{"formula": "monoclinic RbK3Cd2Pb2", "sg": "Pm", "xc": "DFT (r2SCAN)", "Vzz at the Rb nucleus [×10²¹ V/m²]": -2.42, "Rb-site field-gradient asymmetry parameter": 0.46, "abs(CQ) for Rb [MHz]": 7.82, "highest pure quadrupole resonance frequency of rubidium [MHz]": 4.05, "Vzz at the Cd nucleus [×10²¹ V/m²]": -22.3, "Cd-site field-gradient asymmetry parameter": 0.21}
{"formula": "V2PdCu", "sg": "P4/mmm", "xc": "DFT (PBEsol)", "lowest Γ-point phonon frequency excluding acoustic modes (imaginary reported as negative) [cm^-1]": 115.8, "phonon contribution to the basal-plane electrical resistivity at 300 K [micro-ohm cm]": 21.13, "ρph(300 K) along c [micro-ohm cm]": 31.37, "electron-phonon coupling constant λ": 0.516, "electron MFP at 300 K [nm]": 3.829}
{"formula": "monoclinic In3SnBi", "sg": "P2_1/m", "xc": "r2SCAN+rVV10", "remark": "metallic, and in good metals electrons carry most of the heat", "bulk/shear modulus ratio": 2.29, "longitudinal acoustic velocity [km/s]": 3.10, "transverse speed of sound [km/s]": 1.63, "average acoustic velocity [km/s]": 1.82, "Debye characteristic temperature [K]": 180, "minimum lattice thermal conductivity [W/m-K]": 0.39}
{"formula": "rhombohedral Li3Ni3IO8", "sg": "R-3m", "xc": "r2SCAN+U", "asymptotic Curie temperature [K]": 27}
{"formula": "glassy Al0.54Y0.24Si0.22O1.61", "xc": "DFT (r2SCAN)", "remark": "a learned potential made the glass", "static relative permittivity εr": 9.263}
{"formula": "orthorhombic ZrCoP", "sg": "Pnma", "case": "electron transport", "xc": "HSE06+SOC", "Seebeck coefficient α for a doping density of 1e+18/cm³ at 900 K [μV K⁻¹]": -29, "Seebeck coefficient α for a doping density of 1e+19/cm³ at 900 K [μV K⁻¹]": -30, "Seebeck coefficient α for a doping density of 1e+20/cm³ at 900 K [μV K⁻¹]": -35, "Seebeck coefficient α for a doping density of 1e+21/cm³ at 900 K [μV K⁻¹]": -59}
{"formula": "orthorhombic CsNpNbO6", "sg": "Imma", "xc": "DFT (r2SCAN)", "electron effective mass [m_e]": 2.20}
{"formula": "monoclinic Ca3Ac2PuN6", "sg": "C2/m", "xc": "DFT (r2SCAN)", "net spin moment [μB per atom]": 0.00}
{"formula": "rhombohedral AgRuCl6", "sg": "R-3", "xc": "DFT (r2SCAN)", "electron DOS mass mde [m_e]": 1.8, "NC (300 K) [cm⁻³]": 6e+19, "separation between the lowest conduction band and the next one of the same spin [eV]": 0.12, "effective mass of a hole (m*h) [m_e]": 4.7, "valence-band density-of-states effective mass [m_e]": 8.1, "effective density of states for holes at T = 300 K [cm⁻³]": 5.8e+20}
{"formula": "monoclinic LuYSi2O7", "sg": "C2", "xc": "DFT (r2SCAN)", "shear modulus of elasticity [GPa]": 66.1, "Young's modulus (Y) [GPa]": 173, "Poisson ratio (ν)": 0.31, "D_calc [g/cm³]": 5.11, "B [GPa]": 149, "A^U": 1.3}
{"formula": "tetragonal LaPdSb2", "sg": "P4/nmm", "xc": "r2SCAN+rVV10", "abs(CQ) for Pd [MHz]": 47.3, "highest pure quadrupole resonance frequency of palladium [MHz]": 14.2}
{"formula": "rhombohedral P2TeS6", "sg": "R3", "case": "S vacancy, 9b (0, 0.68, 0.14)", "xc": "r2SCAN+rVV10 with HSE06 band edges", "remark": "From another starting structure this defect rearranged the whole cell, so a lower form exists, its energies are upper limits, and its levels may be wrong", "number of unpaired electrons (q = +2)": 0.00, "number of unpaired electrons (q = 0)": 0.00, "number of unpaired electrons (q = -1)": 1, "number of unpaired electrons (q = -2)": 0.00}
{"formula": "monoclinic Ga2Ti7O6", "sg": "C2/m", "xc": "DFT (r2SCAN)", "minimum titanium–oxygen bond distance d_min [Å]": 1.91, "minimum gallium–titanium bond distance d_min [Å]": 2.63}
{"formula": "orthorhombic silver copper sulfide", "sg": "Cmcm", "xc": "PBEsol+D3", "remark": "doubtful: it relaxed to a cell whose proportions differ from the given one's by over 8%", "computed Eg [eV]": 0.71, "observed": "AgCuS (room-temperature orthorhombic (beta), Cmc21): band gap 1.25 eV (powder, 300 K, diffuse reflectance)"}
{"formula": "CuPtF6", "sg": "Cc", "case": "at 300 K", "xc": "DFT (r2SCAN)", "κL along a [W/m-K]": 3.0, "lattice thermal conductivity along [010] [W/m-K]": 3.0, "lattice thermal conductivity along the c axis [W/m-K]": 2.9}
{"formula": "tetragonal copper tungsten sulfide", "sg": "P-42m", "xc": "r2SCAN+rVV10 and r2SCAN", "position of the strongest Raman peak [cm^-1]": 460, "percentage share of the strongest Raman line in the spectrum's area": 48, "scattering efficiency of the strongest Raman-active phonon [×10⁻⁹ per cm per sr]": 1900, "Raman efficiency summed over all modes [×10⁻⁹ per cm per sr]": 4100, "mean ε∞": 5.81}
{"formula": "trigonal ZnPdTeO6", "sg": "P-31c", "xc": "r2SCAN+SOC", "intrinsic Seebeck coefficient at 900 K [μV K⁻¹]": -271}
{"formula": "AlB2-type ThAl2", "xc": "DFT (r2SCAN)", "remark": "metallic, and in good metals electrons carry most of the heat", "bulk/shear modulus ratio": 1.42, "longitudinal acoustic velocity [km/s]": 5.11, "transverse speed of sound [km/s]": 3.08, "average acoustic velocity [km/s]": 3.41, "Debye characteristic temperature [K]": 355, "minimum lattice thermal conductivity [W/m-K]": 0.77}
{"formula": "cubic Cr3Be3C", "sg": "Fd-3m", "xc": "DFT (r2SCAN)", "D_calc [g/cm³]": 4.86, "decomposition energy (negative if stable) [meV per atom]": 79, "atomisation energy per atom [eV per atom]": 4.31, "density of states at the Fermi level [per eV per atom]": 0.29}
{"formula": "2H-aluminum nitride", "case": "C incorporated on the N sublattice paired with Zn incorporated on the Al sublattice", "xc": "hybrid DFT (HSE06)", "remark": "C_N–Zn_Al(+4) can rearrange into a lower defect; C_N–Zn_Al(+4) may not be converged; C_N(+5) may not be converged", "complex binding energy (positive if bound) for Fermi level at the valence band maximum [eV]": 3.45}
{"formula": "P2Se", "sg": "C2/m", "xc": "r2SCAN+rVV10 shifted to the HSE06 gap", "computed onset–gap separation (E_onset − E_gap) [eV]": 0.90, "photon energy at which the direct absorption coefficient reaches 10 μm⁻¹ [eV]": 2.41, "α at 589 nm (direct transitions only) [per μm]": 1.3, "theoretical maximum power conversion efficiency of a 0.5 μm thick solar cell from direct absorption [%]": 19.6}
{"formula": "orthorhombic Zn2BeO3", "sg": "Imm2", "case": "N incorporated on the O sublattice, crystallographic site 4d, (x, y, z) = (0, 0.15, 0.21)", "xc": "r2SCAN with HSE06 band edges", "number of unpaired electrons (q = +2)": 1, "number of unpaired electrons (q = +1)": 0.00, "number of unpaired electrons (q = 0)": 1, "number of unpaired electrons (q = -1)": 0.00}
{"formula": "Y2Ag2Se3S", "sg": "Cm", "xc": "DFT (r2SCAN)", "heat capacity per unit mass at constant volume and 298 K [kJ/(kg K)]": 0.289}
{"formula": "orthorhombic BiCu6Se6", "sg": "Pnma", "xc": "hybrid DFT (HSE06)", "computed Eg [eV]": 0.00}